Task: estimate the r²SCAN+U result for LiNiPdF₆ (space group P4₂nm, tetragonal).
Answer: calculated band gap 0.95 eV

Q: What does r2SCAN meta-GGA give for Fe₇Rh (space group Im3̄m, cubic)?
A: The calculated band gap is 0.00 eV.

Q: What does r²SCAN+rVV10 give for CaNiRuGe₂ (space group I4̄m2, tetragonal)?
A: The calculated band gap is 0.00 eV.

When BiTeI (P3m1) is measured, the band gap is 0.38 eV (trigonal layered ambient-pressure phase).
Q: What does CAM-B3LYP give for BiTeI (space group P3m1, trigonal) (on the r2SCAN+rVV10 structure)?
A: The calculated band gap is 3.84 eV.